Calculated properties

formula & symmetry & case & method & remark & result & experimental value \\
\hline
NbWPt14 & P4/mmm & - & r²SCAN & - & unscreened free-electron (Drude) plasma energy 4.61 eV; lowest unscreened intraband plasma energy over electric-field directions 3.10 eV; localized surface plasmon resonance quality factor −ε$_{1}$/ε$_{2}$ at 633 nm 0.47; solar absorptance α$_{s}$ (opaque) 29 %; luminous transmittance T$_{lum}$ for a 10 nm thin film 12 %; spectral extent of optical hyperbolicity 0.00 eV & - \\
Ag$_{3}$In$_{2}$O$_{12}$P$_{3}$ & C2/c & - & r²SCAN & - & ∂E$_{g}$/∂p 71.4 meV/GPa; calculated bandgap volume deformation potential α$_{V}$ -6.81 eV; calculated hydrostatic deformation potential of the lowest direct gap (dE/d ln V) -7.21 eV; bulk modulus 95.4 GPa & - \\
F$_{6}$KRbZr & P$\bar{3}$1c & - & r²SCAN & - & F-site V$_{zz}$ 2.11 ×10²¹ V/m²; η of the EFG at F 0.23 & - \\
Ca$_{2}$GaZn$_{5}$ & Cmcm & - & r²SCAN & - & shear modulus of elasticity 30.2 GPa; modulus of elasticity 77.3 GPa; Poisson's ratio σ 0.28; mass density 5.09 g/cm³; bulk modulus 58.6 GPa; universal elastic anisotropy index 0.39 & - \\
zinc-blende AlAs & F-43m & O on As's site, in the growth that favours it most & r2SCAN with HSE06 band edges & - & midgap formation energy 3.06 eV & - \\
rosiaite-type CaO$_{6}$Sb$_{2}$ & - & silicon dopant on an antimony site (Si$_\text{Sb}$) & r2SCAN with HSE06 band edges & further charges may be stable & zero-phonon line for electron capture in charge state 0 2.73 eV; Franck–Condon relaxation energy on electron trapping by the 0 charge state 1.32 eV; ⟨ħω⟩ (e⁻ capture, initial q = 0) 65 meV; Huang–Rhys factor (lower bound) for electron capture in the 0 charge state 20.3; configuration-coordinate crossing-point barrier for electron capture by the 0 charge state 0.38 eV; PL peak position for radiative electron capture by the 0 charge state 1.41 eV & - \\
As$_{4}$La$_{8}$P$_{3}$Sb & I4/mmm & - & PET-MAD-S 1.6 (machine-learned potential) & - & volume 29 Å^3/atom & - \\
a-O$_{62.5}$Al$_{25}$Si$_{12.5}$ & - & copper interstitial (Cu$_\text{i}$), averaged over sites & HSE06 & this method failed its lab check; a learned potential made the glass; HSE06 spreads holes too much in silica & transition level (−/+) above E$_{v}$ 4.21 eV; transition level (−/+) below E$_{c}$ 1.53 eV & - \\
tetragonal AgO & - & - & r²SCAN & - & static dielectric constant κ 22 & - \\
In$_{2}$La$_{8}$Sn & Immm & - & r²SCAN & - & In 5p electron count per atom (filled states) 2.2; E$_{F}$-referenced center of mass of the occupied In 5p partial DOS -1.33 eV; Sn 5s electron count per atom (filled states) 1.3; E$_{F}$-referenced center of mass of the occupied Sn 5s partial DOS -7.15 eV; Sn 5p electron count per atom (filled states) 2.8; E$_{F}$-referenced center of mass of the occupied Sn 5p partial DOS -1.97 eV & - \\
Ca$_{6}$Pd$_{3}$Pt & P2$_{1}$/m & - & r²SCAN & - & bulk resistivity times mean free path along the axis where the product is largest 50.8 ×10⁻¹⁶ Ω m² & - \\
Cs$_{4}$Mo$_{5}$O$_{22}$P$_{2}$ & C222$_{1}$ & - & HSE06 & - & calculated minimum direct energy gap 4.80 eV; calculated band-gap energy (incl. SOC) 4.79 eV & - \\
MnNiPt$_{6}$ & I4/mmm & - & r²SCAN & - & average DOS within approximately ±0.2 eV of the Fermi level 0.899 states/eV per atom; spin polarization ratio near the Fermi energy 11.08 %; maximum spin magnetic moment on a single atom 3.917 μ_B & - \\
La$_{4}$SnTe$_{3}$(100) surface & I4/mmm & - & r2SCAN+rVV10 & - & work function φ 3.0 eV & - \\
Mg3GaAs3 & Pnma & - & r²SCAN & - & Ga 4s electron count per atom (filled states) 1.1; centroid of the occupied Ga 4s PDOS (E$_{VBM}$ = 0) -7.67 eV; Ga 4p electron count per atom (filled states) 2.1; As 4s electron count per atom (filled states) 1.7; centroid of the occupied As 4s PDOS (E$_{VBM}$ = 0) -10.64 eV; As 4p electron count per atom (filled states) 4.5 & - \\
SrTiTeO6 & P312 & - & r²SCAN & signs depend on the cell's orientation & Pockels coefficient r$_{22}$ -4.17 pm/V; Pockels coefficient r$_{41}$ 0.78 pm/V & - \\
PdS$_{2}$Sc$_{6}$Se$_{3}$ & C2/m & - & r²SCAN & - & average Bader volume of Pd 29.4 Å^3; average Bader volume of Sc 11.2 Å^3; average Bader volume of Se 28.9 Å^3; average Bader volume of S 25.3 Å^3 & - \\
BaF$_{4}$OV & Fdd2 & - & r2SCAN+U & - & pressure derivative of the highest mode frequency 4.3 cm-1/GPa; −∂ln ν/∂ln V for the topmost phonon mode 0.23; lowest mode Grüneisen parameter γ$_{i}$, excluding modes below 50 cm-1 -2.3; incompressibility 53 GPa & - \\
Ca$_{2}$O$_{8}$Pd$_{3}$ & R$\bar{3}$m & - & r2SCAN + SOC & The undoped crystal's own electrons and holes change the coefficient by 10 μV/K or more up to 10¹⁹ per cm³ at 900 K, and the second set's often at heavier doping and lower temperature too. Those values, of which some even have their sign reversed, hang on the gap, and on giving electrons and holes the same relaxation time. r2SCAN usually makes a gap too narrow. HSE06 gives these bands a gap of 2.78 eV; The holes are so heavy that they may hop rather than move in bands, which the calculation assumes & n$_{i}$(600 K) 8.4e+15 per cm³; n$_{i}$(900 K) 7.9e+17 per cm³ & - \\
ilmenite-type MgGeO3 & R-3 & - & r2SCAN+D3(BJ)-ATM & - & volume 10 Å^3/atom & volume = 9.67 Å³/atom (diffraction) \\
As$_{8}$Ni$_{3}$Zr$_{4}$ & P$\bar{4}$m2 & - & r²SCAN & - & mass density 7.40 g/cm³; decomposition energy ΔE$_{d}$ (compound minus competing phases) 15 meV atom⁻¹; cohesive energy per atom 4.82 eV atom⁻¹; total DOS at the Fermi energy 0.28 per eV per atom & - \\
Ni6AsTe2 & I4mm & - & r²SCAN & - & NN Ni–As separation 2.45 angstrom; d$_{NN}$(Ni–Ni) 2.46 angstrom; NN Ni–Te separation 2.48 angstrom & - \\
H$_{7}$MnNa$_{3}$ & Fmm2 & - & r²SCAN & - & m$_{e}$* (DOS) 3.2 m₀; N$_{c}$ at 300 K 1.4e+20 per cm³; energy separation to the next conduction band of the same spin 1.17 eV; effective mass of holes 30 m₀; density-of-states mass m$_{d}$* for holes 15 m₀; N$_{v}$ at 300 K 1.4e+21 per cm³ & - \\
AgInMg$_{2}$Se$_{4}$ & I$\bar{4}$2m & hydrogen interstitial (H$_\text{i}$) & r2SCAN+rVV10 with HSE06 band edges & - & photoluminescence linewidth at 300 K for recombination of a valence-band hole with the defect in charge state -1 0.46 eV & - \\
Cu$_{4}$Gd$_{4}$Rb$_{2}$S$_{9}$ & C2/m & T = 300 K & r²SCAN & - & a-axis lattice thermal conductivity of a single 100 nm grain 0.70 W/m-K; b-axis κ$_{ph}$ within one 100 nm crystallite 1.1 W/m-K; c-axis lattice thermal conductivity of a single 100 nm grain 0.68 W/m-K & - \\
gamma-GaSe & R3m & As on Se's site, site 3a at 0 0 0.48, in the growth that favours it most & r2SCAN+rVV10 with HSE06 band edges & - & midgap formation energy 0.44 eV & - \\
wurtzite-stannite Cu$_{2}$GeS$_{4}$Zn & Pmn2$_{1}$ & - & HSE06 & - & lattice constant a 7.459 angstrom; cell parameter along the b axis 6.546 angstrom; unit-cell edge length c 6.204 angstrom & a = 7.509, b = 6.479, c = 6.192 Å (powder, on the paper's own axes) \\
ordered MgSe$_{0.5}$S$_{0.5}$ & I$\bar{4}$2d & n-type conduction & HSE06 + SOC & - & Seebeck coefficient at 300 K and a carrier concentration of 1e+18 cm⁻³ -308 μV K⁻¹; Seebeck coefficient at 300 K and a carrier concentration of 1e+19 cm⁻³ -131 μV K⁻¹; Seebeck coefficient at 300 K and a carrier concentration of 1e+20 cm⁻³ -34 μV K⁻¹ & - \\
VAu$_{2}$/AlGaN$_{2}$(0001) contact & - & - & r2SCAN with HSE06 band edges & this method failed its lab check & barrier height Φ$_{Bn}$ 1.72 eV; barrier height Φ$_{Bp}$ 2.46 eV & - \\
As$_{2}$CaCu$_{4}$ & R$\bar{3}$m & under +6.75% shear between [0001] and [1$\bar{1}$00] & PET-OMAD-S (machine-learned potential) & - & lowest zone-center optical phonon frequency (negative if imaginary) 59.73 1/cm & - \\
Cl$_{3}$SnTl & R$\bar{3}$ & - & r2SCAN+rVV10 & - & Tl-site V$_{zz}$ -0.62 ×10²¹ V/m²; η of the EFG at Tl 0.00; Sn-site V$_{zz}$ -14.9 ×10²¹ V/m²; η of the EFG at Sn 0.00; Cl-site V$_{zz}$ 9.54 ×10²¹ V/m²; η of the EFG at Cl 0.23 & - \\
CuNb$_{5}$ & P4/mmm & - & r²SCAN & - & niobium 4d density of states at the Fermi energy per eV per niobium atom 0.99; copper 3d density of states at the Fermi energy per eV per copper atom 0.20 & - \\